First-principles data

Crystal, Space group, System, observed, Method, Remark, Result
Pd3Bi2S2, C2/m, -, -, HSE06 + spin-orbit coupling, -, intrinsic carrier conc. (T = 300 K) 1.4e+21 cm^-3; intrinsic carrier conc. (T = 600 K) 1.4e+21 cm^-3; intrinsic carrier conc. (T = 900 K) 1.5e+21 cm^-3
InPS4, C2221, -, InPS4 (I-4): band gap 3.44 eV, r2SCAN+rVV10, -, calculated minimum direct energy gap 2.34 eV
Ag2In2TeSe3, C2, "N_Te center, growth conditions most conducive to defect formation", -, r2SCAN+rVV10 with HSE06 band edges, -, formation energy (E_F = E_g/2) 3.34 eV
Yb3Ge8, P-1, -, -, r2SCAN, -, absorptive part of the interband relative permittivity at 0.5 eV 42; absorptive part of the interband relative permittivity at 0.75 eV 36; absorptive part of the interband relative permittivity at 1 eV 24; absorptive part of the interband relative permittivity at 1.25 eV 20; absorptive part of the interband relative permittivity at 1.5 eV 20; absorptive part of the interband relative permittivity at 2 eV 19
Mg4CdTe5, P3m1, -, -, "r2SCAN with independent particles and G0W0's gap, at long wavelengths", -, long-wavelength birefringence in the independent-particle approximation 0.013; independent-particle refractive index in the long-wavelength limit 2.25
ThSn4(112) surface, P4/mmm, -, -, r2SCAN, -, specific surface energy 0.6 J m-2
Rb2SrI2Cl2, I4/mmm, -, -, r2SCAN+rVV10, -, "conduction-band density-of-states effective mass 0.37 m₀; CB effective density of states at 300 K 5.5e+18 cm^-3; gap to the next-higher conduction band 0.59 eV; hole eff. mass 3.7 m₀; m*_DOS,h 5.2 m₀; N_V (300 K) 2.9e+20 cm^-3"
KNaTeO3, P-3, -, -, r2SCAN, -, m_h (∥ ab) 4.1 m₀; hole effective mass along the c axis 1.4 m₀
Tl3BiSc2Te6, C2/m, -, -, HSE06, -, calculated minimum direct energy gap 1.05 eV; calculated band gap in the presence of spin-orbit coupling 0.00 eV
kyawthuite (BiSbO4), C2/c, -, -, r2SCAN's bands fitted to HSE06's (with spin-orbit coupling), -, band gap used in the calculation (HSE06 with spin-orbit coupling) 4.06 eV
Nb2P4O15, P21, "Mo_Nb center, 2a site at (0.22, 0.98, 0.9)", -, r2SCAN with HSE06 band edges, "Its formation energy is below zero at every Fermi level, so either the crystal takes up this defect in bulk, or a competing phase that would limit it isn't listed", "zero-phonon transition energy for hole capture by the q = 0 defect 2.79 eV; d_FC (hole capture, initial charge state 0) 0.98 eV; avg. phonon energy (h⁺ capture at q = 0) 110 meV; Huang–Rhys factor (lower bound) for hole capture in the 0 charge state 8.9; classical barrier for nonradiative hole capture in charge state 0 0.84 eV; PL peak position for radiative hole capture by the 0 charge state 1.81 eV"
Ge2ON2, Imm2, -, -, r2SCAN, -, K_0 85 GPa